When AuPdF₅ (P1̄, no. 2) is calculated with r²SCAN shifted to the HSE06 gap, the n∞ is 2.07, the high-frequency dielectric constant ε∞ is 4.30, the index of refraction at 589 nm is 2.50, the Δn (long-wavelength limit) is 0.410, the Δn at 589 nm is 0.725 and the direct absorption onset at α = 1 μm⁻¹ is 2.17 eV.

When C2H8BrN (C2/c) is calculated with r²SCAN+rVV10 shifted to the HSE06 gap, the n∞ is 1.61, the high-frequency dielectric constant ε∞ is 2.58, the index of refraction at 589 nm is 1.62, the Δn (long-wavelength limit) is 0.024, the Δn at 589 nm is 0.026 and the Abbe value is 45.

When MnCuRbBr₆ (C2, no. 5) is calculated with r²SCAN+U+rVV10 shifted to the HSE06 gap, the n∞ is 2.22, the high-frequency dielectric constant ε∞ is 4.93, the index of refraction at 589 nm is 2.08, the Δn (long-wavelength limit) is 0.814, the Δn at 589 nm is 0.792 and the direct absorption onset at α = 1 μm⁻¹ is 1.40 eV.

We ran r²SCAN shifted to the HSE06 gap on GeSi₇O₁₆ (P3₁21, no. 152) and found that its n∞ is 1.54, its high-frequency dielectric constant ε∞ is 2.37, its index of refraction at 589 nm is 1.55, its Δn (long-wavelength limit) is 0.003, its Δn at 589 nm is 0.003 and its Abbe value is 87.

When thortveitite-type Sc2Ge2O7 (C2/m) is calculated with r²SCAN shifted to the HSE06 gap, the n∞ is 1.82, the high-frequency dielectric constant ε∞ is 3.32, the index of refraction at 589 nm is 1.85, the Δn (long-wavelength limit) is 0.042, the Δn at 589 nm is 0.045 and the Abbe value is 47. When it is measured, the refractive index is 1.847.

When AcCeNa₂Se₄ (P2/m, no. 10) is calculated with r²SCAN+rVV10 shifted to the HSE06 gap, the n∞ is 2.14, the high-frequency dielectric constant ε∞ is 4.58, the index of refraction at 589 nm is 2.21, the Δn (long-wavelength limit) is 0.095, the Δn at 589 nm is 0.109 and the Abbe value is 22.

When C12H16O3 (P-1) is calculated with r²SCAN+rVV10 shifted to the HSE06 gap, the n∞ is 1.73, the high-frequency dielectric constant ε∞ is 2.98, the index of refraction at 589 nm is 1.78, the Δn (long-wavelength limit) is 0.363, the Δn at 589 nm is 0.450 and the Abbe value is 16.

We ran r²SCAN shifted to the HSE06 gap on Au₂AgO₄ (I4₁/a, no. 88) and found that its n∞ is 3.07, its high-frequency dielectric constant ε∞ is 9.42, its index of refraction at 589 nm is 4.75, its Δn (long-wavelength limit) is 0.151, its Δn at 589 nm is 1.237 and its direct absorption onset at α = 1 μm⁻¹ is 1.69 eV.

We ran r²SCAN+U shifted to the HSE06 gap on Rb3PbMn2F9 (P-3m1) and found that its n∞ is 1.56, its high-frequency dielectric constant ε∞ is 2.45, its index of refraction at 589 nm is 1.58, its Δn (long-wavelength limit) is 0.003, its Δn at 589 nm is 0.002 and its Abbe value is 43.

We ran r²SCAN shifted to the HSE06 gap on inverse spinel SnZn₂O₄ (Imma, no. 74) and found that its n∞ is 1.93, its high-frequency dielectric constant ε∞ is 3.72, its index of refraction at 589 nm is 1.97, its Δn (long-wavelength limit) is 0.036, its Δn at 589 nm is 0.036 and its Abbe value is 30. Experimentally, SnZn2O4 (Fd-3m) has a refractive index of 2 and an electronic permittivity of 4.13 (film, optical reflectance).

We ran r²SCAN+rVV10 shifted to the HSE06 gap on LiUO₂(AsO₄)·4H₂O (P4/n, no. 85) and found that its n∞ is 1.61, its high-frequency dielectric constant ε∞ is 2.60, its index of refraction at 589 nm is 1.63, its Δn (long-wavelength limit) is 0.091, its Δn at 589 nm is 0.090 and its Abbe value is 53.

When CeSrNa₂Cl₈ (P2/m, no. 10) is calculated with r²SCAN+rVV10 shifted to the HSE06 gap, the n∞ is 1.75, the high-frequency dielectric constant ε∞ is 3.05, the index of refraction at 589 nm is 1.85, the Δn (long-wavelength limit) is 0.045, the Δn at 589 nm is 0.046 and the direct absorption onset at α = 1 μm⁻¹ is 2.30 eV.